First-principles data

At the r2SCAN, at 300 K with vibrations level, hexagonal YPtIn [P6̄2m] shows a volume at 300 K with vibrations by r2SCAN of 21.92 Å³ per atom. At the r2SCAN, at 300 K with vibrations level, monoclinic Eu₃MgSi₂O₈ [C2/c] shows a volume at 300 K with vibrations by r2SCAN of 12.92 Å³ per atom. According to r2SCAN, at 300 K with vibrations, cubic TiMoRe₂ [Fm3̄m] has a volume at 300 K with vibrations by r2SCAN of 15.14 Å³ per atom. According to r2SCAN+rVV10, at 300 K with vibrations, tetragonal KNaTe [P4/nmm] has a volume at 300 K with vibrations by r2SCAN of 35.15 Å³ per atom. In experiments on KNaTe (Pnma), the volume is 33.78 Å³/atom (diffraction).